compound & space group & case & functional & remark & result & measured \\
\hline
Y₄Bi₂AsS & P2/m, #10 & - & r2SCAN+rVV10 & - & worst-axis resistivity scaling figure of merit ρ_0 × λ 31.4 ×10⁻¹⁶ Ω m² & - \\
Ta₂ReS₄Se₂ & P3m1, #156 & - & BEEF-vdW & doubtful: the cell isn't fully relaxed & electronic density of states near the Fermi level (within about 0.2 eV) 0.823 states/eV per atom; highest spin moment of any atom 0.000 Bohr magnetons & - \\
SiC (110) (F-43m) covered by Gd₃Ga₅O₁₂ (110) & - & - & r2SCAN+rVV10 with HSE06 band edges & 4f levels left out & ΔE_v (Gd₃Ga₅O₁₂ relative to SiC) -2.37 eV; ΔE_c (Gd₃Ga₅O₁₂ relative to SiC) 0.601 eV & - \\
monolayer WSSe (S side down) on PtTe & - & - & r2SCAN+rVV10 & - & unrelaxed work of adhesion 0.328 J/m^2; vertical separation d_z at the interface 3.40 Å; WF of the contact 4.77 eV; vacuum level shift on adding the 2D layer -0.621 eV & - \\
CoRuP & F-43m, #216 & - & DFT-r2SCAN & - & shortest Co–P bond length 2.31 Å; shortest Ru–P bond length 2.31 Å & - \\
EuCu₅ & P6/mmm, #191 & - & DFT-r2SCAN & - & magnetization M 1.21 μ_B/atom & saturation moment per atom 1.167 μB (single crystal, 2 K, saturation magnetisation) \\
Ni₂Cu₅Zn₅ & C2/m, #12 & - & DFT-r2SCAN & - & intraband plasma frequency 6.62 eV; Fermi velocity v_F (rms) 7.23 ×10⁵ m/s; figure of merit ρ_0λ 8.90 ×10⁻¹⁶ Ω m²; ω_p,min 6.26 eV; largest principal plasma frequency 7.18 eV; product of resistivity and electron mean free path along the most favourable axis 8.17 ×10⁻¹⁶ Ω m² & - \\
RuPt₅ & P4/mmm, #123 & (102) face & DFT-r2SCAN & - & electron work function 5.36 eV & - \\